FeNb₃Se₈S₂ (space group Pm) was studied in HSE, where its calculated band gap equals 0.00 eV.
C16H12Cl2O2S (space group P-1) was studied in HSE, where its calculated band gap equals 3.48 eV.
Within HSE, KLi₃Fe(C₂O₄)₃ (space group C2/c) is found to have a calculated band gap of 2.77 eV.
Ir₂S₃ (space group Pbcn) was studied in LDA, where its calculated band gap equals 0.79 eV.
D019 Fe₃Ga (space group P6₃/mmc) (biaxially strained by -1.6% in the (101̄0) plane) was studied in HSE, where its calculated band gap equals 0.00 eV.
Within N12-SX, KScSe₂(112̄0) surface (space group P3̄m1) (slab thickness = 13.7 Å) is found to have a calculated band gap of 2.42 eV.
Ta2Nb4Mo3W3 (space group Cm) was studied in HSE, where its calculated band gap equals 0.00 eV.
InGa₃Sb₃As (space group P6₃mc) was studied in r2SCAN+rVV10, where its calculated band gap equals 0.00 eV.
Within r²SCAN, TlHSO₄ (space group P2₁/m) is found to have a calculated band gap of 5.00 eV.
Ti₂GaSi₃(0 1 0) surface (space group Amm2) (slab thickness = 3.6 Å) was studied in rMS-RPBEl, where its calculated band gap equals 0.00 eV.
LiBrO₄·3H₂O (space group P6₃mc) was studied in HSE, where its calculated band gap equals 5.60 eV.
YbFe₂(101̄0) surface (space group P6₃/mmc) (slab thickness = 8.6 Å) was studied in optPBE-vdW (remark: 4f levels left out), where its calculated band gap equals 0.00 eV.
RbBeScTe3 (space group Cmcm) was studied in HSE, where its calculated band gap equals 1.62 eV.
AlCr2Se4 (space group Fd-3m) was studied in HSE, where its calculated band gap equals 0.00 eV.
Within r2SCANh, rutile TiO2 (space group P42/mnm) is found to have a calculated band gap of 3.10 eV. As measured, TiO2 (P42/mnm) has a band gap of 3.05 eV (rutile).
Within QSGW, BaH₂ (space group Fm3̄m) is found to have a calculated band gap of 4.44 eV.